Compound & Space group & Case & Theory & Remark & Result & lab value \\
\hline
rocksalt BaSe & - & - & r²SCAN+rVV10 & - & ρ 4.98 g/cc; cohesive energy Ec 4.86 eV per atom & density 5.02 g/cm³ (B1), cohesive energy 800 kJ/mol (heats of formation) \\
Y2IrIn8 & P4/mmm & - & PBEsol with the coupling to phonons & - & electronic heat capacity coefficient γel 13.17 mJ/(mol K²) & - \\
HfTiCN & P3m1 & - & PET-OMAD-S (machine-learned potential) & without LO-TO splitting & highest optical phonon frequency at Γ 671 cm^-1 & - \\
HgMgS2 & P3m1 & +1% uniaxial strain along [0001] & PBE & doubtful & total (electronic + ionic) dielectric constant 12.8 & - \\
LiCrTaO6 & P-421m & - & r2SCAN & - & ρ 5.86 g/cc; E_hull (compound itself excluded from the hull) 124 meV per atom; cohesive energy Ec 5.64 eV per atom & - \\
rocksalt ZrN & Fm-3m & - & PBEsol & - & electron-phonon coupling constant λ 0.691; mean free path of electrons at room temperature 6.098 nm & electron–phonon coupling constant 0.627 (by McMillan's formula from the critical temperature) \\
C54 TiGe2 & Fddd & - & rSCAN & - & D(E) averaged from about 0.2 eV below to about 0.2 eV above EF 0.340 states/eV per atom & - \\
NaB3O5 & P21 & - & r2SCAN & - & average volume per atom 9.8 Å^3/atom & NaB3O5 (P21/c): volume 11.12 Å³/atom (diffraction) \\